Simulation summary

PBEsol predicts that VAlO3 (R32, #155) (under uniaxial strain of +3% in the [11-20] direction, other dimensions fixed) has a calculated E_g of 0.0 eV. WC gives InAl2PAs2 (P3m1, #156) (-1.5% strain applied along the [1-100] axis) a calculated E_g of 0.7 eV. LDA predicts that PbAlGeH (P3m1, #156) has a calculated E_g of 0.0 eV. r2SCAN+rVV10 gives Li2NiP2 (Cmcm, #63) a calculated E_g of 0.5 eV. PBEsol predicts that PbS2 (lead disulfide) (P4_2/mnm, #136) has a calculated E_g of 0.0 eV. PBEsol predicts that KLiTe (P4/nmm, #129) has a calculated E_g of 2.5 eV. r2SCAN gives CaNi4Ge3 (P4/mmm) a calculated E_g of 0.0 eV. PBE gives HfWO5 (Pm, #6) a calculated E_g of 0.3 eV. DD-r2SCANH gives BeB2O4 (R-3, #148) a calculated E_g of 11.6 eV. HSE06@PBE gives W3MoO12 (P4/mmm, #123) a calculated E_g of 1.8 eV. G0W0 with spin-orbit coupling gives Cs2LiNbO4 (Cmc21) a calculated E_g of 6.8 eV. DD-r2SCANH with spin-orbit coupling predicts that AlAsO4 (aluminium arsenate) (I4_1md, #109) has a calculated E_g of 4.1 eV. r2SCAN gives BaAgSn (P-6m2) a calculated E_g of 0.0 eV. HSE06 gives Cs2ZrO3 (caesium zirconate) (Cmcm, #63) a calculated E_g of 5.4 eV. HSE06 gives LaYN2 (R-3m, #166) a calculated E_g of 1.0 eV. r2SCAN gives α-quartz silicon dioxide (P3_121, #152) (under biaxial strain of +3% in the (0001) plane, other dimensions fixed) a calculated E_g of 6.3 eV. Experiment gives unstrained SiO2 (quartz, P3121) a band gap of 9.0 eV (approximate). HSE06 gives Li2Mg4O5 (R-3m, #166) a calculated E_g of 6.0 eV. HSE06 predicts that RbMgBr3 (P6_3/mmc, #194) has a calculated E_g of 5.2 eV. HSEsol gives SrCuScS3 (Cmcm, #63) a calculated E_g of 1.8 eV. Experimentally, it has a band gap of 2.24 eV (powder, diffuse reflectance).